With r²SCAN+U, we obtain for Pu7PBr12 (space group #148) a theoretical band gap Eg of 0.00 eV.
Calculations on a random alloy of BeTe0.369Se0.631 (space group F-43m) with HSE yield a theoretical band gap Eg of 2.96 eV.
With optB88-vdW, we obtain for MgIr2Sn2 (space group #59) a theoretical band gap Eg of 0.00 eV.
Calculations on Ba2InRuO6 (space group #164) with r²SCAN yield a theoretical band gap Eg of 1.28 eV.
Calculations on Au3NbTe4 (space group Ima2) with r²SCAN yield a theoretical band gap Eg of 0.00 eV.
In the lab, unstrained MgSiN2 (Pna21) shows a band gap of 5.6 eV (X-ray emission and absorption). Calculations on MgSiN2 (space group R-3m) (on the lattice of MgCN2) with GGA-PBEsol yield a theoretical band gap Eg of 0.00 eV.
With r²SCAN+U, we obtain for Mn4(PO4)3 (space group #2) a theoretical band gap Eg of 0.75 eV.
With HSE, we obtain for Bi6CrO12 (space group #148) a theoretical band gap Eg of 1.05 eV.
Calculations on Ba2Ag5Ga5 (space group Amm2) with r²SCAN yield a theoretical band gap Eg of 0.00 eV.
With r²SCAN, we obtain for BaZnAl2 (space group #160) a theoretical band gap Eg of 0.00 eV.
Measurements on unstrained Pb4Ga4GeS12 (P-421c) find a band gap of 2.28 eV (optical absorption edge). Calculations on Pb4Ga4GeS12 (space group #114) (biaxial ε∥ = +1.2%, (001) plane) with GW (G0W0 from PBE) yield a theoretical band gap Eg of 2.98 eV.
With DD-RSH-CAM, we obtain for HRhS2 (space group #31) a theoretical band gap Eg of 1.51 eV.
Experimentally, Pd2Sn (Pnma) has a band gap of 0 eV (C37, a metal, no gap). Calculations on Pd2Sn (space group #62) with r²SCAN yield a theoretical band gap Eg of 0.00 eV.
With DD-r²SCANH with spin-orbit coupling, we obtain for orthorhombic calcium metaplumbate a theoretical band gap Eg of 2.24 eV.
Calculations on Ca2AuCu (space group Amm2) with LAK yield a theoretical band gap Eg of 0.00 eV.
In experiments on unstrained YVO4 (I41/amd), the band gap is 3.78 eV (optical absorption). With AM05, we obtain for scheelite-type YVO4 (space group I41/a) (+2% uniaxial strain along [001]) a theoretical band gap Eg of 2.83 eV.
Calculations on ordered Ba0.25Sr0.75Zn2 (space group #156) with r²SCAN yield a theoretical band gap Eg of 0.00 eV.
With HSE, we obtain for FeCo4Zn (space group Cmmm) a theoretical band gap Eg of 0.00 eV.
Calculations on Rb2Ca2SbBi (space group #99) (uniaxial strain ε = -3% along [100]) with GGA-PBEsol yield a theoretical band gap Eg of 1.23 eV.
Calculations on Cu3Zn(OH)6Cl2 (space group #166) with HSE yield a theoretical band gap Eg of 3.92 eV.
Calculations on Nb3Br7Cl (space group #156) with r²SCAN+rVV10 yield a theoretical band gap Eg of 0.59 eV.
With M06, we obtain for CuCoS2 (space group #194) a theoretical band gap Eg of 1.92 eV.
Calculations on Te4S5 (space group C2) with HSE06 with spin-orbit coupling yield a theoretical band gap Eg of 1.41 eV.
With r²SCAN, we obtain for Ti2MoIn (space group P4/mmm) a theoretical band gap Eg of 0.00 eV.
Calculations on La2AgAuGe2 (space group #156) with r²SCAN yield a theoretical band gap Eg of 0.00 eV.
Calculations on Lu2IrCo (space group P4/mmm) with PBEsol+DMFT yield a theoretical band gap Eg of 0.00 eV.
With HSE, we obtain for Fr2Cu3CoF12 (space group #12) a theoretical band gap Eg of 0.00 eV.
With HSE, we obtain for Co3(P2O7)2 (space group #14) a theoretical band gap Eg of 0.33 eV.
With HSE, we obtain for SrTe3 (space group P4/mmm) a theoretical band gap Eg of 0.00 eV.
Calculations on KAlTe2 (space group #84) with M08-SO yield a theoretical band gap Eg of 4.30 eV.
Calculations on NbTi2SiC4 (space group #156) with GGA-PBEsol yield a theoretical band gap Eg of 0.00 eV.
With HSE, we obtain for SbAs3 (space group #160) a theoretical band gap Eg of 0.00 eV.